{"formula": "Mg2CrO4", "sg": "No. 15", "xc": "r2SCAN + SOC", "m_orb(Cr) for M ∥ b [μB]": -0.047}
{"formula": "C12H15N5O8", "sg": "No. 2", "xc": "r2SCAN+rVV10", "minimum H–N interatomic distance [angstrom]": 1.03, "minimum H–O interatomic distance [angstrom]": 1.07, "minimum C–H interatomic distance [angstrom]": 1.08, "minimum C–O interatomic distance [angstrom]": 1.22, "shortest C–C distance [angstrom]": 1.35}
{"formula": "DyScS3", "sg": "No. 62", "case": "temperature: 300, mass of: Dy, mass: 45.0", "xc": "Boltzmann equation in r2SCAN, with Dy's mass set to 45", "directionally averaged κ_L at 300 K from the r2SCAN phonon BTE with one element's mass altered [W m-1 K-1]": 2.86, "phonon thermal conductivity κ_ph in the highest-κ direction at 300 K, from the Boltzmann equation with r2SCAN and a modified mass for one element [W m-1 K-1]": 3.32, "minimum over directions of the lattice thermal conductivity κ_l at 300 K from r2SCAN Boltzmann transport with mass substitution on one element [W m-1 K-1]": 2.60, "r2SCAN-BTE phonon thermal conductivity anisotropy factor (highest/lowest direction) at 300 K after changing the atomic mass of one element": 1.28, "mean phonon thermal conductivity of the isotopically pure crystal at 300 K from the Boltzmann transport equation in r2SCAN, with the mass of one element altered [W m-1 K-1]": 2.88, "mean relative phonon linewidth at 300 K (BTE, r2SCAN, one element's mass changed) [%]": 2.12}
{"formula": "MgAl2Se4", "sg": "R-3m", "case": "N on Se's site, site 6c at 0 0 0.12, in the growth that favours it most", "xc": "r2SCAN+rVV10 with HSE06 band edges", "remark": "further charges may be stable", "formation energy (charge -1, Fermi level at VBM) [eV]": 2.55}
{"formula": "MnFeHfSi2", "sg": "I-4m2", "case": "neutral Hf-on-Fe antisite, 25-atom cell", "xc": "DFT (PBEsol)", "density of electronic states g(E) within roughly 0.4 eV on either side of the Fermi level [states/eV per atom]": 0.709, "spin polarization P close to the Fermi level [%]": -32.46, "net μ_spin per cell [μB]": 12.77, "largest single-site spin moment (m_max) [μB]": 1.744}
{"formula": "Mn5O8", "sg": "No. 148", "xc": "hybrid DFT (HSE06)", "E_f [eV atom⁻¹]": -1.80}
{"formula": "Hf2RuTiO8", "sg": "Cmmm", "case": "on the lattice of Hf2ZrTiO8", "xc": "DFT (PBEsol)", "density of electronic states g(E) within roughly 0.4 eV on either side of the Fermi level [states/eV per atom]": 0.291, "spin polarization P close to the Fermi level [%]": -92.85, "largest single-site spin moment (m_max) [μB]": 1.432}
{"formula": "wurtzite indium phosphide", "xc": "r2SCAN + SOC", "undoped a-axis Seebeck coefficient at 600 K [μV K⁻¹]": -714, "undoped a-axis Seebeck coefficient at 900 K [μV K⁻¹]": -462, "thermopower S (undoped, c direction, 600 K) [μV K⁻¹]": -818, "thermopower S (undoped, c direction, 900 K) [μV K⁻¹]": -523}
{"formula": "ordered Hf0.5Zr1.5CS", "sg": "No. 156", "xc": "DFT (r2SCAN)", "minimum Hf–C interatomic distance [angstrom]": 2.29, "minimum Zr–C interatomic distance [angstrom]": 2.32, "minimum Hf–S interatomic distance [angstrom]": 2.66, "minimum Zr–S interatomic distance [angstrom]": 2.68}
{"formula": "C8H14N2O9Sr", "sg": "No. 15", "xc": "r2SCAN+rVV10", "C11 [GPa]": 72.4, "C12 [GPa]": 22.4, "C13 [GPa]": 19.4, "C22 [GPa]": 32.0, "C23 [GPa]": 21.3, "C33 [GPa]": 46.9}
{"formula": "scandium niobate", "sg": "No. 30", "case": "vanadium atom occupying a Sc lattice site, in the growth regime where the defect forms most readily", "xc": "r2SCAN with HSE06 band edges", "formation energy with the Fermi level at midgap [eV]": -0.39}
{"formula": "BaMgO2", "sg": "No. 129", "case": "Ba_i center", "xc": "hybrid DFT (HSE06)", "remark": "further charges may be stable", "(2+/1+) double donor level above the valence band [eV]": 4.09, "(2+/1+) double donor level below the conduction band [eV]": 0.10}
{"formula": "C2H9NO6P2", "sg": "No. 2", "xc": "r2SCAN+rVV10", "shear modulus [GPa]": 10.7, "Young's modulus [GPa]": 28.3, "Poisson's ratio (μ)": 0.32, "crystal density [g/cm³]": 1.96, "incompressibility K [GPa]": 25.9, "universal anisotropy index A^U": 2.5}
{"formula": "NaAc2WO6", "sg": "No. 148", "xc": "r2SCAN+U", "zz component of the W electric-field-gradient tensor in its principal axis system [×10²¹ V/m²]": -23.4, "η_Q(W)": 0.00, "zz component of the O electric-field-gradient tensor in its principal axis system [×10²¹ V/m²]": -1.21, "η_Q(O)": 0.72, "magnitude of C_Q(O) [MHz]": 0.748, "highest ν_NQR(O) [MHz]": 0.207}
{"formula": "Sn5Te4S", "sg": "R3m", "xc": "hybrid DFT (HSE06)", "calculated smallest valence-to-conduction band separation at the same k-point [eV]": 0.18}
{"formula": "TeO2(101) on top of MgTe(10-10), lattice match 2", "xc": "r2SCAN+rVV10 with HSE06 band edges", "valence band lineup (TeO2 measured from MgTe) [eV]": -1.82, "conduction band lineup (TeO2 measured from MgTe) [eV]": -0.805}
{"formula": "Pd6ZnSi", "sg": "No. 139", "xc": "DFT (r2SCAN)", "density of states at the Fermi level [per eV per atom]": 0.46}
{"formula": "chalcopyrite In0.5Al0.5As", "case": "Be_Al center", "xc": "a hydrogen-like model (on r2SCAN's band mass)", "remark": "a hydrogen-like estimate", "defect acceptor level above the valence band edge [eV]": 0.04, "distance of the deepest charge transition level from the closer band edge [eV]": 0.04}
{"formula": "chalcopyrite In0.5Ga0.5P", "sg": "No. 122", "case": "600 K", "xc": "DFT (r2SCAN)", "cubic force at classical thermal amplitudes (% of harmonic)": 23, "four-phonon percentage of the total scattering rate of heat-carrying phonons": 28, "tunnelling contribution as a percentage of thermal conductivity": 1}
{"formula": "LiIrBi2O6", "sg": "R3", "case": "-3.6% biaxial strain in the (11-20) plane, other dimensions held", "xc": "mBEEF", "density of electronic states g(E) within roughly 0.2 eV on either side of the Fermi level [states/eV per atom]": 0.447}
{"formula": "Ba3ZnPtO6", "sg": "No. 167", "xc": "DFT (r2SCAN)", "pressure derivative of the band gap [meV/GPa]": 14.3, "calculated slope of E_g versus the natural logarithm of volume [eV]": -1.59, "calculated rate of change of the minimum vertical gap with the natural logarithm of volume [eV]": -2.12, "incompressibility K [GPa]": 111}
{"formula": "Rh3Al2Sn", "sg": "No. 123", "xc": "DFT (r2SCAN)", "shear modulus [GPa]": 58, "Young's modulus [GPa]": 158}
{"formula": "NiPt", "sg": "No. 141", "xc": "DFT (r2SCAN)", "remark": "metallic, and in good metals electrons carry most of the heat", "electronic thermal conductivity at 300 K from the Wiedemann–Franz law (PBEsol) [W m-1 K-1]": 120, "bulk-to-shear modulus ratio": 3.04, "transverse sound velocity [km s⁻¹]": 2.19, "average speed of sound [km s⁻¹]": 2.46, "T_D [K]": 310, "minimum lattice thermal conductivity κ_min [W m-1 K-1]": 0.89}
{"formula": "Ba2SiSe5", "sg": "No. 8", "xc": "r2SCAN and r2SCAN+rVV10", "highest infrared-active longitudinal optical mode frequency [cm-1]": 476}
{"formula": "lithium niobate", "sg": "No. 33", "xc": "hybrid DFT (HSE06)", "E_f [eV atom⁻¹]": -2.63, "lab value": "LiNbO3 (rhombohedral, R3c): formation enthalpy = -1342 kJ/mol (powder, 298 K, oxide melt solution calorimetry with thermochemical cycle)"}
{"formula": "ordered Li2ZnSn0.5Ge0.5", "sg": "No. 115", "xc": "hybrid DFT (HSE06)", "calculated E_g [eV]": 0.00}
{"formula": "ytterbium(II) bromide", "sg": "No. 58", "xc": "r2SCAN+rVV10", "C44 [GPa]": 11.7, "C55 [GPa]": 8.3, "C66 [GPa]": 29.9}
{"formula": "β-silicon nitride", "sg": "No. 176", "case": "V_N-O_N complex", "xc": "hybrid DFT (HSE06)", "remark": "the host may rearrange around O_N–v_N(-3)", "net magnetic moment of the defect with charge -3 [μB]": 1}
{"formula": "AcRhSbO6", "sg": "No. 163", "xc": "DFT (r2SCAN)", "magnetic moment at the Rh site [μB]": 0.51}
{"formula": "VMn2Co3Ge3", "sg": "No. 62", "xc": "DFT (r2SCAN)", "remark": "the magnetic order is undecided", "highest magnetic moment on any atom [μB]": 3.55, "J_s [T]": 1.02, "abs((N_↑ − N_↓)/(N_↑ + N_↓)) at E_F [%]": 31, "FM stabilisation energy against the most favourable competing order [meV per magnetic atom]": -1}
{"formula": "Ir4Pt", "sg": "No. 87", "xc": "DFT (r2SCAN)", "R at λ = 450 nm [%]": 75, "R at λ = 550 nm [%]": 74, "R at λ = 633 nm [%]": 75, "R at λ = 650 nm [%]": 76}
{"formula": "NiAs-type RhBi", "sg": "P63/mmc", "xc": "BEEF-vdW", "average volume per atom [Å^3/atom]": 22.1, "lab value": "volume = 20.55 Å³/atom (diffraction)"}